DFT results

Compound & Space group & Case & Theory & Remark & Result & experimental value \\
\hline
SrMg2Bi2(0001) on top of InP(111)B & - & - & r2SCAN+rVV10 with HSE06 band edges & - & valence band step from InP to SrMg2Bi2 0.582 eV; conduction band step from InP to SrMg2Bi2 -0.235 eV & - \\
C6H10CuLi2O11 & P-1, #2 & - & r2SCAN+rVV10 shifted to the HSE06 gap & - & direct absorption onset at α = 1 μm⁻¹ 5.45 eV; theoretical absorption threshold measured from the band-gap energy 0.97 eV; direct absorption onset at α = 10 μm⁻¹ 6.15 eV; absorption coefficient at 589 nm from direct transitions 0.00 per μm; limiting efficiency of a 0.5-micrometre-thick solar cell based on the direct absorption spectrum 0.0 % & - \\
Ru3Sn7 & Im-3m, #229 & - & r2SCAN & - & square root of the per-axis mean-square displacement (MSD) of Ru at 298 K 0.068 angstrom; square root of the per-axis mean-square displacement (MSD) of Sn at 298 K 0.084 angstrom & - \\
Pd2Zn & P-3m1 & - & r2SCAN & - & Pd 4d partial density of states at the Fermi level per eV per Pd atom 0.22; Zn 3d partial density of states at the Fermi level per eV per Zn atom 0.006 & - \\
Ga7PAs6 & I-4m2 & on the lattice of Ga7PSb6 & r2SCAN & without LO-TO splitting & highest Γ-point phonon frequency 285 cm^-1 & - \\
Mg30NiCoO32 & P4/mmm, #123 & - & HSE06 & - & electronic contribution to the dielectric constant 3.07; refractive index 1.75; Δn 0.001; sub-gap reflectivity R 0.075; electronic polarizability 58.0 Å³ per formula unit & - \\
rock-salt NaF & - & - & vdW-DF-cx & - & shear modulus of a randomly oriented polycrystal 31.0 GPa; polycrystalline Young's modulus E 75.2 GPa; isotropic Poisson ratio ν 0.212; elastic tensor component C11 95.4 GPa; elastic tensor component C12 17.6 GPa; elastic tensor component C13 17.6 GPa & shear modulus = 31 GPa (cubic, polycrystal, 293 K), Young's modulus = 76 GPa, Poisson's ratio = 0.236 (NaCl structure, polycrystal, 298 K, Voigt-Reuss-Hill average of single-crystal constants, from single-crystal elastic constants), C11 = 97 GPa (NaCl type, single crystal, 300 K), C12 = 24.6 GPa (at 300 K, on a single crystal) \\
BeCdSn2P4 & I-4, #82 & - & r2SCAN & signs depend on the cell's orientation & piezoelectric constant e14 0.01 C m⁻²; piezoelectric constant e15 0.00 C m⁻²; piezoelectric constant e31 0.02 C m⁻²; piezoelectric constant e36 0.01 C m⁻² & - \\
Hf3Ni4Sb2As2 & I-42m, #121 & - & r2SCAN & - & Sb quadrupolar coupling constant CQ (absolute value) 129 MHz; maximum antimony nuclear quadrupole resonance (NQR) frequency 36.7 MHz; principal component of the electric field gradient at the arsenic site -2.99 ×10²¹ V/m²; asymmetry parameter η of the As EFG tensor 0.53; As quadrupolar coupling constant CQ (absolute value) 22.5 MHz; maximum arsenic nuclear quadrupole resonance (NQR) frequency 11.7 MHz & - \\
Zr4BN2 & Cmmm, #65 & (130) surface & r2SCAN & - & surface energy σ 2.22 J/m2 & - \\
ErNb2Fe9 & R-3m, #166 & - & r2SCAN & - & mean energy for a set of vacant lattice sites 2.37 eV & - \\
CsNa6Hg4 & P-6m2, #187 & - & r2SCAN & - & bulk modulus B0 14 GPa & - \\